Calculated properties

Calculations on Ti6ON5 [#12] with r2SCAN+DMFT at 600 K with no U on the anions yield a DMFT optical spectral weight below 0.5 eV relative to band theory of 93 %, a light transmittance τ_v (10 nm film, DMFT) of 55.1 %, a solar absorptivity of the planar metal surface from dynamical mean-field theory of 27 %, a DMFT absorption coefficient at 633 nm of 67.6 per μm, a reflectance at a wavelength of 633 nm from dynamical mean-field theory of 77 % and a PM-phase bandgap E_g in the DMFT calculation of optical spectra of 0.0 eV.
With AMSET without the carriers' screening of phonons (r2SCAN's bands fitted to HSE06's, with spin-orbit coupling), we obtain for CsPN2 [#64] (temperature: 600, bands: hse06, carriers: holes, doping: 19) a p-type carrier mobility at 600 K computed with AMSET of 2 cm² V⁻¹ s⁻¹, a hole drift mobility along the second-best axis at T = 600 K from AMSET of 1 cm² V⁻¹ s⁻¹, a relative contribution of polar optical phonons to hole scattering in the pure crystal at 600 K of 95 %, a Fröhlich scattering rate for holes in the pristine material at 600 K of 597.5 per ps, a μ_p from AMSET at 600 K and 10¹⁹ holes/cm³ of 2 cm² V⁻¹ s⁻¹ and a p-type conductivity at p = 10¹⁹ cm⁻³ and 600 K (AMSET) of 3 S/cm.
Calculations on Zr5Sn3C [#193] with DFT (r2SCAN) yield a small-sphere absorption in water over the 400–700 nm range of 12 μm²/μm³ and a small-sphere absorption in water over the 700–1350 nm range of 4.9 μm²/μm³.
With r2SCAN+U, we obtain for GaCrSbO6 [#102] (at 300 kelvin) a lattice thermal conductivity κ_L of an individual 100 nm crystallite along the a axis of 9.9 W/mK, an intragranular κ_lat along the b axis (grain size 100 nm) of 9.9 W/mK and a c-axis κ_ph within one 100 nm crystallite of 9.0 W/mK.
With hybrid DFT (HSE06), we obtain for GeS [#129] a calculated E_g of 1.1 eV. In the lab, GeS (orthorhombic layered alpha-GeS, Pnma) shows a band gap of 1.69 eV (0 K, optical absorption).
With the RPA on formation and cohesion (on r2SCAN's orbitals), we obtain for FeZn [#123] a RPA cohesive energy of 2.73 eV per atom and a compound formation energy from RPA total energies of -0.07 eV per atom.
Calculations on the (01-11) surface of SrCa2MgSi2O8 [P-3] with DFT (r2SCAN) yield a surface energy per unit area of 1.1 J m⁻².
With DFT (r2SCAN), we obtain for Ce3CdAlS7 [#173] a crystallographic density D_x of 4.71 g/cm^3, a formation energy with respect to competing phases of 20 meV per atom and an E_coh of 5.01 eV per atom.
With DFT (r2SCAN), we obtain for Y2GaSi [#11] a g(E_F) of 0.37 per eV per atom.
With r2SCAN+SOC, we obtain for Zr4Ta4SiGe3 [#6] (with the lattice vectors of Zr4Mo4SiGe3) an average DOS within approximately ±0.4 eV of the Fermi level of 0.501 states/eV per atom.
Calculations on K2Li2PuS4 [#12] with DFT (r2SCAN) yield a minimum lithium–sulfur bond distance d_min of 2.41 Å, a minimum plutonium–sulfur bond distance d_min of 2.70 Å and a minimum potassium–sulfur bond distance d_min of 3.28 Å.
Calculations on CaZrN2 [#166] with AMSET without the carriers' screening of phonons (r2SCAN's bands fitted to HSE06's, with spin-orbit coupling) yield a relative contribution of polar optical phonons to hole scattering in the pure crystal at 600 K of 98 %, a p-type power factor anisotropy at 600 K (AMSET, best-axis peak over worst-axis value at the same doping) of 1.9, a (S²σ)_max for hole doping along the highest-PF axis (AMSET, T = 600 K) of 8.3 μW/(cm K²), a p-type conductivity at p = 10¹⁹ cm⁻³ and 600 K (AMSET) of 34 S/cm and a μ_p from AMSET at 600 K and 10¹⁹ holes/cm³ of 21 cm² V⁻¹ s⁻¹.
With DFT (r2SCAN), we obtain for NbCo5 [#65] (magnetic moments reversed on every other (100) plane) an average DOS within approximately ±0.4 eV of the Fermi level of 1.209 states/eV per atom and a largest single-site spin moment (m_max) of 1.436 μ_B.
Calculations on Sc2PdGa2 [#127] with DFT (r2SCAN) yield a principal EFG component V_zz at the Sc site of -2.73 ×10²¹ V/m², a Sc quadrupolar asymmetry parameter η_Q of 0.37, a size of the Sc NMR quadrupolar coupling C_Q of 14.5 MHz, a maximum scandium nuclear quadrupole resonance (NQR) frequency of 3.07 MHz, a principal EFG component V_zz at the Pd site of 7.29 ×10²¹ V/m² and a Pd quadrupolar asymmetry parameter η_Q of 0.00.
Calculations on Hf2PdGa2 [P4/mbm] with DFT (r2SCAN) yield a Fermi-level DOS including spin-orbit effects of 0.35 per eV per atom.
With DFT (r2SCAN), we obtain for diffusion of interstitial S in α-quartz GeO2 (q = +2) a 3D migration barrier of 1.19 eV.
With DFT (r2SCAN), we obtain for an Au4Cu(101) slab [#139] (d_slab = 5.7 Å) a surface energy per unit area of 0.9 J m⁻². Measurements on Cu0.2Au0.8 (alloy) find a mean surface energy of 1.14 J/m² (1123 K).
Calculations on EuTl3 [Pm-3m] with DFT (r2SCAN) yield an unscreened free-electron (Drude) plasma energy of 6.12 eV, a lowest-energy plasmon of 10.44 eV, a −Re(ε)/Im(ε) at a wavelength of 633 nm of 1.7, a solar absorptance of an opaque sample of 19 %, a visible light transmission (VLT) through a 10 nm film of 32 % and an avg. Im ε_inter for λ from 800 to 2500 nm of 52.
With HSE06+SOC, we obtain for electrons in the conduction band of ScIrSi [#62] a Seebeck coefficient at 600 K and a carrier concentration of 1e+18 cm⁻³ of 9 μV K⁻¹, a Seebeck coefficient at 600 K and a carrier concentration of 1e+19 cm⁻³ of 8 μV K⁻¹, a Seebeck coefficient at 600 K and a carrier concentration of 1e+20 cm⁻³ of 1 μV K⁻¹ and a Seebeck coefficient at 600 K and a carrier concentration of 1e+21 cm⁻³ of -58 μV K⁻¹.
Calculations on BaCu4P2 [Cmmm] with hybrid DFT (HSE06) yield a lowest optical-branch frequency at the BZ center (negative for an imaginary mode) of -36.04 1/cm.
With r2SCAN+DMFT at 600 K with a fixed double counting, we obtain for Fe7Ni2 [#164] a DMFT magnetic-ion character of the band-edge states (lesser of the two edge values, 0 if there is no gap or a broad band defines it) of 0.00 %.
Calculations on Ca2CuO2Cl2 [I4/mmm] (at 300 K) with DFT (r2SCAN) yield a median v_g of heat-carrying phonons along the direction of lowest κ of 1.6 km s⁻¹ and a median relaxation time τ of the heat carriers in the most thermally resistive direction of 1.6 ps.
With DFT (r2SCAN), we obtain for Nb2CrB2 [P4/mbm] an average Bader volume of Nb of 12.4 Å^3, an average Bader volume of Cr of 11.5 Å^3 and an average Bader volume of B of 10.4 Å^3.
Calculations on BaTi6O13 [#2] with DFT (r2SCAN) yield an energy above hull (E_hull) of 1 meV per atom, an E_coh of 6.72 eV per atom and a crystallographic density D_x of 4.56 g/cm^3.